Computed values

MoO2Te (P-1) | r2SCAN+U | first-neighbor distance r(Mo–O) 2.15 Å | first-neighbor distance r(O–Te) 2.27 Å
oxide argyrodite Li$_6$O(PO$_4$)Br | r2SCAN | rigidity modulus 37.1 GPa | elastic modulus (E) 93.3 GPa | lateral contraction ratio ν 0.26 | density 2.73 g/cm³ | modulus of hydrostatic compression 64.5 GPa | universal anisotropy index (5G_V/G$_R$ + K$_V$/K$_R$ − 6) 0.02
Li2AgIn (F-43m) | PBEsol | electron-phonon mass enhancement parameter λ 0.383 | mean free path l$_e$ of conduction electrons at 300 K 12.99 nm
C$_{12}$H$_{32}$CuLi$_2$O$_{18}$ (P1) | r2SCAN+rVV10 | zz component of the Cu electric-field-gradient tensor in its principal axis system -8.91 ×10²¹ V/m² | electric field gradient asymmetry η at the copper nucleus 0.16 | magnitude of e²qQ/h at the Cu site 47.4 MHz | highest Cu NQR frequency 23.8 MHz
Fd$\bar{3}$m Ge(100) contacted by Fm$\bar{3}$m Ni(100) | r2SCAN+rVV10 with HSE06 band edges (remark: this method failed a lab check: a barrier's change between two metals on one substrate) | barrier height Φ$_{Bn}$ 0.662 eV | barrier height Φ$_{Bp}$ 0.00913 eV [experiment: Ni on Ge: Schottky barrier for electrons = 0.482 eV (n-type, photoelectric)]
La$_3$Y$_2$Ir$_2$ (C2/m) | r2SCAN | first-neighbor distance r(Y–Ir) 2.81 Å | first-neighbor distance r(La–Ir) 2.94 Å
CoNi$_4$Ir (P$\bar{1}$) | r2SCAN | net magnetization 1.01 T | spin polarisation P(E$_F$) -67 %
NaScSeS (R3m) | r2SCAN | hole eff. mass (ab plane) 0.47 m₀ | m$_h$* (∥ c) 5.6 m₀
La$_2$PtSn$_3$ (Cm) | r2SCAN | ρ × λ (worst axis) 61.2 ×10⁻¹⁶ Ω m²
InP, Zn at the In position neighboring a P vacancy | HSE06 | metastable (2+/+) charge transition level above the VBM 0.78 eV | metastable (2+/+) charge transition level below the CBM 0.57 eV | metastable (+/0) charge transition level above the VBM 0.31 eV | metastable (+/0) charge transition level below the CBM 1.04 eV
Ti2ZnIn (P4/mmm) | PBEsol | density 6.89 g/cm³ | formation energy ΔE$_{cp}$ relative to the most competing phases 2 meV/atom | electronic density of states at the Fermi level N(E$_F$) 1.00 per eV per atom
BaPt2O4 (I41/a) | r2SCAN | CIELAB lightness 32 | a* -2 | CIE b* -24 | chroma C* 24
LiAcNH (P4/nmm) | r2SCAN shifted to the HSE06 gap | calculated excess of the optical onset over the energy gap 0.56 eV | photon energy at which the direct absorption coefficient reaches 10 μm⁻¹ 3.28 eV | 589 nm absorption coefficient due to k-conserving transitions 2.4 per μm | maximum theoretical PV efficiency for a 0.5-micrometer-thick absorber (direct absorption only) 15.3 %
C$_{14}$H$_{14}$Cl$_2$N$_2$OZn (P$\bar{1}$) | LDA (remark: doubtful) | average electron effective mass 4.82 m₀
Ba$_5$LaS$_6$ (C2/m) | r2SCAN+rVV10 | cell volume per atom 31.0 Å³ per atom
MgTi4N2S (P-6m2) | r2SCAN | first-neighbor distance r(Ti–N) 2.07 Å | first-neighbor distance r(Ti–S) 2.47 Å | first-neighbor distance r(Mg–Ti) 3.09 Å
CoRuAsO$_6$ (P$\bar{3}$1c) | r2SCAN+U | cell volume per atom 10.4 Å³ per atom
ScNiAl3 (Pnma) | r2SCAN | reflectance (λ = 450 nm) 53 % | reflectance (λ = 550 nm) 49 % | reflectance (λ = 633 nm) 51 % | reflectance (λ = 650 nm) 52 %
BeSSe (89.2% Se) (F$\bar{4}$3m), chemically disordered alloy | r2SCAN | cell volume per atom 16.9 Å³ per atom
CaMgO$_2$ (Pmmn) | r2SCAN | high-frequency dielectric constant 3.37 | lattice contribution to the permittivity ε$_{latt}$ 23.6 | n 1.84 | birefringence 0.021 | below-gap reflectance 0.087 | electronic contribution to the polarizability 4.88 Å³ per formula unit
Sc5CuAu4 (P4/mmm) | r2SCAN | ρ × λ (worst axis) 16.0 ×10⁻¹⁶ Ω m²
PoO$_2$ (Fm$\bar{3}$m), Zr at the Po position | HSE06 (remark: further charges may be stable) | (4+/2+) charge transition level above the VBM 0.64 eV | (4+/2+) charge transition level below the CBM 1.95 eV | (2+/0) charge transition level above the VBM 1.10 eV | (2+/0) charge transition level below the CBM 1.48 eV
Mg$_6$RuGa$_2$ (P$\bar{6}$2m) | r2SCAN | elastic constant C$_{11}$ 126 GPa | elastic constant C$_{12}$ 32.1 GPa | elastic constant C$_{13}$ 33.5 GPa | elastic constant C$_{33}$ 100 GPa | elastic constant C$_{44}$ 30.8 GPa
Li$_4$Be$_3$(AsO$_4$)$_3$Cl (P$\bar{4}$3n) | r2SCAN shifted to the HSE06 gap | photon energy at which the direct absorption coefficient reaches 10 μm⁻¹ 7.40 eV | 589 nm absorption coefficient due to k-conserving transitions 0.00 per μm | maximum theoretical PV efficiency for a 0.5-micrometer-thick absorber (direct absorption only) 0.0 %
AuAsSe (Pca21) | r2SCAN + spin-orbit coupling (remark: The undoped crystal's own electrons and holes change the coefficient by 10 μV/K or more up to 10¹⁹ per cm³ at 600 K and up to 10¹⁹ at 900 K, and the second set's often at heavier doping and lower temperature too. Those values, of which some even have their sign reversed, hang on the gap, and on giving electrons and holes the same relaxation time. r2SCAN usually makes a gap too narrow. HSE06 gives these bands a gap of 0.71 eV) | intrinsic thermopower at 300 K -133 μV/K | intrinsic thermopower at 600 K -57 μV/K | intrinsic thermopower at 900 K -31 μV/K
Y$_5$Ge$_2$O$_{12}$ (C2/m) | HSE06 | maximum magnitude of the atomic-sphere moment μ(O) 0.18 μ_B
Ti$_5$ZnAl$_3$ (P6$_3$/mcm) | r2SCAN | E$_{form}$ -0.34 eV per atom
PdSO$_4$ (C2/c), calculated at 600 K | r2SCAN | phononic part of the thermal conductivity 3.3 W/m-K | k$_L$ (no isotope scattering) 3.3 W/m-K | lattice contribution to the thermal conductivity with 100 nm grains 2.6 W/m-K | phonon thermal diffusivity D$_{ph}$ 1.3 mm²/s | constant-volume heat capacity 2.51 MJ/(m³ K) | heat-capacity-weighted anharmonic linewidth-to-frequency ratio in percent 5.4
Ga$_2$AlN$_3$ (Imm2) | DD-RSH-CAM with spin-orbit coupling | calculated band-gap energy 4.32 eV [experiment: Ga2AlN3 (alloy, P63mc): band gap = 4.09 eV (film, photoluminescence peak)]
NbRu$_2$Pt (P4/mmm) | r2SCAN | ε$_2$^inter(0.5 eV) 60 | ε$_2$^inter(0.75 eV) 47 | ε$_2$^inter(1 eV) 34 | ε$_2$^inter(1.25 eV) 32 | ε$_2$^inter(1.5 eV) 37 | ε$_2$^inter(2 eV) 46
Sr$_2$Ni$_3$RhSn$_4$ (P$\bar{4}$m2) | r2SCAN | ε$_2$^inter(0.5 eV) 64 | ε$_2$^inter(0.75 eV) 54 | ε$_2$^inter(1 eV) 33 | ε$_2$^inter(1.25 eV) 23 | ε$_2$^inter(1.5 eV) 19 | ε$_2$^inter(2 eV) 11
LiBa$_3$TcO$_6$ (C2/c) | r2SCAN shifted to the HSE06 gap | photon energy at which the direct absorption coefficient reaches 10 μm⁻¹ 1.74 eV | maximum theoretical PV efficiency for a 0.5-micrometer-thick absorber (direct absorption only) 15.6 %